BaGe7P12 (R-3); HSE06; theoretical smallest direct gap 1.73 eV; theoretical band gap with SOC 1.62 eV; vs experimental value: band gap 1.6 eV (powder, diffuse reflectance)
Ho3NTe3 (P21/c); HSE06 (remark: 4f levels left out); theoretical smallest direct gap 1.83 eV
LiZnRhF6 (P42nm); HSE06; theoretical smallest direct gap 4.36 eV; theoretical band gap with SOC 4.24 eV
CoMg11Mo12O48 (C2); r2SCAN+U; theoretical smallest direct gap 3.54 eV
Br6Cs2KRb3 (C2/m); HSE06; theoretical smallest direct gap 5.51 eV; theoretical band gap with SOC 5.34 eV; theoretical spin-orbit-corrected direct band-gap energy 5.34 eV
Zn9Ga4Te11 (Pmm2); HSE06; theoretical smallest direct gap 0.91 eV; theoretical band gap with SOC 0.90 eV
wurtzite SeZn (P6_3mc); HSE06; theoretical smallest direct gap 2.46 eV; vs experimental value: band gap 2.8 eV (wurtzite, 300 K, direct)
CuNa2O12P4 (C2/c); HSE06; theoretical smallest direct gap 4.69 eV
Tl4Ta2S11 (P-1), on the r2SCAN+rVV10 structure; an optimally tuned hybrid with spin-orbit coupling; theoretical smallest direct gap 2.38 eV
Cs2GaO3Rb (C2/m); HSE06; theoretical smallest direct gap 4.16 eV; theoretical band gap with SOC 4.16 eV
Na3PuRh2S6 (C2/m); HSE06; theoretical smallest direct gap 1.76 eV
TlGdS2 (R-3m); HSE06; theoretical smallest direct gap 2.25 eV; theoretical band gap with SOC 2.15 eV
AlBaNaO6Te (F-43m); HSE06; theoretical smallest direct gap 2.64 eV
AcS4Sr2Tl (P2/m); HSE06; theoretical smallest direct gap 2.25 eV; theoretical band gap with SOC 1.54 eV; theoretical spin-orbit-corrected direct band-gap energy 2.25 eV
Sr2OsO5(OH) (P1); HSE06; theoretical smallest direct gap 1.66 eV
CrKO5P2S2 (C2); HSE06; theoretical smallest direct gap 3.82 eV